First-principles data

vacancy-ordered double perovskite Cs2TiCl6 by PET-OMAD-S (machine-learned potential) => volume 29.3 Å³/atom; vs observed: volume = 29.64 Å³/atom (diffraction)
zinc blende BP by PBEsol+D3(BJ) => volume 11.3 Å³/atom; vs observed: volume = 11.68 Å³/atom (diffraction)
orthorhombic TiGeSe3 (Pnma) by r2SCAN+D4 => volume 24.0 Å³/atom
monoclinic BaLu2F8 (C2/c) by PBE0 => volume 15.2 Å³/atom
cubic BAs (F-43m), -2.25% uniaxial strain along [110] by GFN1-xTB (tight binding) => volume 12.9 Å³/atom; vs observed: unstrained BAs (F-43m): volume = 13.63 Å³/atom (diffraction)
trigonal RuRh (P-3m1) by PBEsol => volume 13.4 Å³/atom
orthorhombic ScH2(BH4) (Pban) by PBE => volume 7.3 Å³/atom
scheelite-type NaO4I by MACE-MPA-0 (machine-learned potential) => volume 16.0 Å³/atom; vs observed: volume = 14.18 Å³/atom (diffraction)
cubic SrSb4 (Im-3m) by r2SCAN+rVV10 => volume 35.1 Å³/atom
δ-TiCu (P4/mmm) by r2SCAN => volume 14.0 Å³/atom; vs observed: volume = 14.08 Å³/atom (diffraction)
hexagonal LiZrP (P6_3/mmc) by r2SCAN => volume 14.8 Å³/atom
orthorhombic Ca5Pt3Au2 (Cmcm) by r2SCAN => volume 23.7 Å³/atom
trigonal KLiZnS2 (P3m1) by r2SCAN => volume 20.8 Å³/atom
monoclinic Na6(C2)(CN2)2 (C2/m) by r2SCAN => volume 13.4 Å³/atom
rock salt CaS, at a pressure of 3 GPa by PBEsol+D3 => volume 21.1 Å³/atom; vs observed: CaS (Fm-3m) at ambient pressure: volume = 23.03 Å³/atom (diffraction)
monoclinic AuSnF8 (Cm) by PBE => volume 19.8 Å³/atom
tetragonal LiCu2P2 (I4/mmm) by PBEsol => volume 13.9 Å³/atom; vs observed: volume = 14.43 Å³/atom (diffraction)
rhombohedral PtGeI6 (R3) by rev-vdW-DF2 => volume 35.4 Å³/atom
Na2CuPS4 (I-42m) by r2SCAN+rVV10 => volume 18.8 Å³/atom
trigonal Zn2AlPS2 (P3m1) by r2SCAN+rVV10 => volume 19.7 Å³/atom
rhombohedral Cd3TeO6 (R3) by HSE06 => volume 12.9 Å³/atom
Pd, at a pressure of 8 GPa by GFN1-xTB (tight binding) => volume 15.1 Å³/atom; vs observed: Pd (Fm-3m) at ambient pressure: volume = 14.75 Å³/atom (diffraction)
GaN, at a pressure of 4 GPa by Tersoff (force field) => volume 11.2 Å³/atom; vs observed: GaN (P63mc) at ambient pressure: volume = 11.52 Å³/atom (diffraction)
CuSi2N3 (Cmc21) by HSE06 => volume 9.9 Å³/atom
Sr2HgS3 (C2/m) by HSE06 => volume 29.8 Å³/atom
rhombohedral LiPt2Cu2 (R-3m) by r2SCAN => volume 13.3 Å³/atom
fcc Ir (Fm-3m), +3% biaxial strain in the (001) plane by MEAM (force field) => volume 14.6 Å³/atom; vs observed: unstrained Ir (Fm-3m): volume = 14.15 Å³/atom (diffraction)
orthorhombic Cs2Au2SnS4 (Fddd) by PBE => volume 33.3 Å³/atom; vs observed: volume = 29.98 Å³/atom (diffraction)
triclinic S2I6O7Cl4 (P1) by r2SCAN+D4 => volume 27.8 Å³/atom
tetragonal Li3Zn (P-4m2) by r2SCAN => volume 17.0 Å³/atom
Hf2OSe3 (P21/m) by r2SCAN+rVV10 => volume 23.4 Å³/atom
orthorhombic Bi3IrBr2 (Cmcm) by PBE => volume 32.9 Å³/atom